Calculated properties

compound  symmetry  theory  result  experiment
BiSiTe3  R-3  GW (G₀W₀@r2SCAN)  calculated lowest direct bandgap 1.43 eV; QP renormalization factor Z$_{VBM}$ 0.76; quasiparticle weight at the conduction band minimum 0.77; calculated band gap with SOC 0.67 eV; calculated spin-orbit-corrected direct band-gap energy 0.67 eV  band gap = 0.25 eV (infrared absorption edge)
ullmannite-type IrSbSe  P213  DFT-r2SCAN  calculated lowest direct bandgap 1.67 eV; calculated band gap with SOC 1.41 eV  -
YMnO$_3$  P2$_1$/c, monoclinic  DFT-HSE06  calculated lowest direct bandgap 3.19 eV  YMnO3 (P63cm): optical gap = 1.35 eV (powder, absorption edge)
LaTcO5  P4/nmm  DFT-HSE06  calculated lowest direct bandgap 3.18 eV; calculated band gap with SOC 3.09 eV  -